Laboratory data

Task: give the experimental result for Y (α, P63/mmc, 2 atoms per cell).
Answer: cell volume V 66.01 Å³

Q: What cell volume V has been measured for AlPd (β, Pm-3m, Z = 1)?
A: 27.98 Å³.

Q: What cell volume V has been measured for GdPt2 (MgCu2 type, Fd-3m, Z = 8)?
A: 445.4 Å³.

Q: What cell volume V has been measured for Sr3Fe2Cl2O5 (I4/mmm, 24 atoms per cell, diffraction)?
A: 367.5 Å³.